Formula	Case	Functional	Mean atomic volume [Å^3/atom]	experiment
rhombohedral LaAlO$_3$	under 12 GPa	PET-OMAD-S (machine-learned potential)	10.3	LaAlO3 (R-3c) at ambient pressure: volume = 11.05 Å³/atom (diffraction)